Calculated properties

We ran r²SCAN+rVV10 on C14H8S4 (Cc) and found that its V/N is 12 A^3/atom. In the lab, it shows a volume of 12.58 Å³/atom (300 K, diffraction).
We ran r²SCAN+U on CrMgLu₂O₆ (#2) and found that its conduction-band effective mass at 6° from the a axis is 2.0 m_0 and its electron effective mass at 6° from the normal to the ac plane is 14 m_0.
We ran r²SCAN+rVV10 on ScAuSrTe₃ (#11) and found that its me* (DOS) is 0.56 m_0, its CB effective density of states at room temperature is 1e+19 cm^-3, its energy offset of the second conduction band from the first is 0.24 eV, its effective hole mass is 0.31 m_0, its mh* (DOS) is 0.48 m_0 and its effective density of states at the valence band edge at room temperature is 8.2e+18 cm^-3.
We ran DFT-r2SCAN on TaNaO₂ (#160) and found that its V/N is 11 A^3/atom.
We ran r²SCAN+U on PbMnO₄B (#62) and found that its cv at 298 K is 0.359 J g⁻¹ K⁻¹.
We ran DFT-r2SCAN on InHf₃CN (#164) and found that its heat of formation is -1.1 eV per atom.
We ran HSE06+SOC on electrons in Cd2TeSe (I-42d) and found that its maximum S²σ/τ at room temperature is 1.3 ×10¹⁰ W/(m K² s), its maximum S²σ/τ at 600 K is 3.5 ×10¹⁰ W/(m K² s) and its maximum S²σ/τ at 900 K is 6.2 ×10¹⁰ W/(m K² s).
When Si₂CSn (#42) (+3% biaxial strain in the (010) plane) is calculated with DFT-PBEsol, the lowest optical-branch frequency at the BZ center (negative for an imaginary mode) is 124.1 cm⁻¹.